In the laboratory, CrAl2S4 (spinel, Fd-3m, 56 atoms per cell) shows a unit cell volume of 971.5 Å³.
According to lab measurements, Na2Al2B2O7 (P-31c, 26 atoms per cell, diffraction) has a unit cell volume of 306.3 Å³.
In the laboratory, ThSn3 (L12, Pm-3m, 4 atoms per cell, 298 K, X-ray powder diffraction) shows a unit cell volume of 105 Å³.
In the laboratory, TiAs (P63/mmc, 8 atoms per cell, powder XRD) shows a unit cell volume of 138.9 Å³.
In the laboratory, MgCu4Sn (F-43m, 24 atoms per cell) shows a unit cell volume of 349.2 Å³.
In the laboratory, UCu2Ge2 (I4/mmm, 10 atoms per cell, polycrystal, X-ray powder diffraction) shows a unit cell volume of 168.9 Å³.
According to lab measurements, MnSi (B20, P213, 8 atoms per cell, powder, 298 K, XRD Rietveld refinement) has a unit cell volume of 94.69 Å³.
According to lab measurements, SnAs (Fm-3m, Z = 4, powder XRD) has a unit cell volume of 187.4 Å³.